ZrTe [P-6m2], +2.4% uniaxial strain along [11-20], other dimensions held; r²SCAN-L; density of states N(E) averaged over approximately EF ± 0.2 eV 0.167 states/eV per atom; avg. Fermi velocity vF 2.721 10⁵ m/s; strain energy 5.247 meV per atom; stress along the uniaxial loading direction (positive for tension) 2.980 GPa
Y3CoTe [P21/m], +1.5% shear strain between [010] and [100]; r²SCAN+rVV10; density of states N(E) averaged over approximately EF ± 0.2 eV 0.636 states/eV per atom
L21 NbCo2Al, uniaxial [001] strain of -1.5%, laterally clamped; vdW-DF-cx; density of states N(E) averaged over approximately EF ± 0.2 eV 0.435 states/eV per atom; avg. Fermi velocity vF 2.756 10⁵ m/s; spin polarization around the Fermi energy 25.60 %; maximum site-projected spin moment 0.981 μB; vs expt.: unstrained NbCo2Al (Fm-3m): ordered moment 0.67 μB (for Co)
Fe2Ni [Immm], -1% biaxial strain in the (010) plane; DFT (r2SCAN) (remark: doubtful: it relaxed to a cell whose proportions differ from the given one's by over 8%); density of states N(E) averaged over approximately EF ± 0.2 eV 0.533 states/eV per atom; avg. Fermi velocity vF 4.612 10⁵ m/s; spin polarization around the Fermi energy -51.43 %; maximum site-projected spin moment 2.905 μB; strain energy 1.114 meV per atom; mean in-plane stress σ∥ (positive = tensile) -1.531 GPa
TiAgAl3 [P3m1], at 10 GPa; DFT (PBEsol); density of states N(E) averaged over approximately EF ± 0.2 eV 0.592 states/eV per atom
hexagonal Ag3In [P-6m2]; DFT (r2SCAN); density of states N(E) averaged over approximately EF ± 0.2 eV 0.245 states/eV per atom; shear modulus (VRH average) 22.51 GPa; E_Hill 61.97 GPa; elastic tensor component C11 104.0 GPa; elastic tensor component C12 72.72 GPa; elastic tensor component C13 67.26 GPa; vs expt.: Ag3In (alloy, P63/mmc): Young's modulus 82.3 GPa (303 K, nanoindentation)
tetragonal TiZnMg2 [P4/mmm]; DFT (r2SCAN); density of states N(E) averaged over approximately EF ± 0.2 eV 0.781 states/eV per atom; avg. Fermi velocity vF 3.463 10⁵ m/s
Y2NiZn, (110)-cut slab, around 10 angstroms thick, outermost yttrium swapped out for lutetium; hybrid DFT (HSE06); density of states N(E) averaged over approximately EF ± 0.2 eV 0.542 states/eV per atom
(10-10) rhombohedral SrNiCu2Ga4 surface [R-3m], slab thickness = 5.9 Å; DFT (LDA); density of states N(E) averaged over approximately EF ± 0.2 eV 0.420 states/eV per atom
rhombohedral BaRh2Sb [R-3m]; v2-sregTM; density of states N(E) averaged over approximately EF ± 0.2 eV 0.417 states/eV per atom; avg. Fermi velocity vF 4.151 10⁵ m/s
cubic molybdenum monocarbide [F-43m]; DFT (LDA); density of states N(E) averaged over approximately EF ± 0.2 eV 0.628 states/eV per atom; avg. Fermi velocity vF 3.644 10⁵ m/s
orthorhombic TaGe [Cmcm]; DFT (r2SCAN); density of states N(E) averaged over approximately EF ± 0.2 eV 0.568 states/eV per atom; direction-averaged Drude plasma frequency 4.226 eV; product of resistivity and electron mean free path, averaged over directions 13.10 10⁻¹⁶ Ω m²
orthorhombic FePdPtAu5 [Pmm2]; HISS (remark: not the ground state); density of states N(E) averaged over approximately EF ± 0.2 eV 0.216 states/eV per atom; spin polarization around the Fermi energy 7.81 %; maximum site-projected spin moment 3.722 μB
C15 HfNi2 [Fd-3m]; DFT (r2SCAN); density of states N(E) averaged over approximately EF ± 0.2 eV 0.561 states/eV per atom; shear modulus (VRH average) 94.32 GPa; E_Hill 243.6 GPa; elastic tensor component C11 308.1 GPa; elastic tensor component C12 137.6 GPa; elastic tensor component C44 100.9 GPa
(010) orthorhombic TaCo surface [Cmcm], slab thickness = 8.3 Å; r²SCAN+rVV10; density of states N(E) averaged over approximately EF ± 0.2 eV 1.050 states/eV per atom
B2 lead(II) selenide, at p = 4 GPa; DFT (PBEsol) (remark: doubtful); density of states N(E) averaged over approximately EF ± 0.2 eV 0.484 states/eV per atom
(110) cubic TaFe surface [Pm-3m], slab thickness = 10.7 Å; HISS; density of states N(E) averaged over approximately EF ± 0.2 eV 0.425 states/eV per atom; spin polarization around the Fermi energy 11.01 %; maximum site-projected spin moment 2.436 μB
HfTiSn2 [P4/mmm], on the lattice of HfTiAl2; HISS; density of states N(E) averaged over approximately EF ± 0.2 eV 0.365 states/eV per atom; avg. Fermi velocity vF 5.772 10⁵ m/s
In2O [P63mc], on the lattice of Sc2O; optB86b-vdW; density of states N(E) averaged over approximately EF ± 0.2 eV 0.296 states/eV per atom
tetragonal TaCuGa2 [P4/mmm]; MS2; density of states N(E) averaged over approximately EF ± 0.2 eV 0.220 states/eV per atom; avg. Fermi velocity vF 7.627 10⁵ m/s
orthorhombic MoNiGe [Imma]; DFT (r2SCAN); density of states N(E) averaged over approximately EF ± 0.2 eV 0.600 states/eV per atom; direction-averaged Drude plasma frequency 2.922 eV; product of resistivity and electron mean free path, averaged over directions 18.13 10⁻¹⁶ Ω m²
rhombohedral VMo4 [R-3m]; DFT (PBEsol); density of states N(E) averaged over approximately EF ± 0.2 eV 0.535 states/eV per atom; shear modulus (VRH average) 117.5 GPa; E_Hill 307.2 GPa; elastic tensor component C11 413.7 GPa; elastic tensor component C12 183.3 GPa; elastic tensor component C13 201.6 GPa
tetragonal Ru5Mo3 [P4/mmm], lattice fixed to that of W5Mo3; MS-B86bl; density of states N(E) averaged over approximately EF ± 0.2 eV 0.953 states/eV per atom
tetragonal Rh8CuNi [P4/mmm], at p = 8 GPa; DFT (LDA); density of states N(E) averaged over approximately EF ± 0.2 eV 1.337 states/eV per atom